Table 3. Ionization potential of some elements
Element	IE (eV)
phosphorus	10.49
Cm	5.99
ytterbium	6.25
boron	8.30